Measured properties

Researchers measured AgTlO2 (R-3m, hexagonal axes, Z = 3, powder) and found that its cell volume V is 207.5 Å³.
Researchers measured Te (A8, P3121, 3 atoms per cell, 298 K) and found that its cell volume V is 101.9 Å³.
When Yb(FeGe)6 (P6/mmm, 13 atoms per cell, powder X-ray diffraction) is measured, the cell volume V is 182.2 Å³.
When Nb3Pt (Pm-3n, 8 atoms per cell, diffraction) is measured, the cell volume V is 137.3 Å³.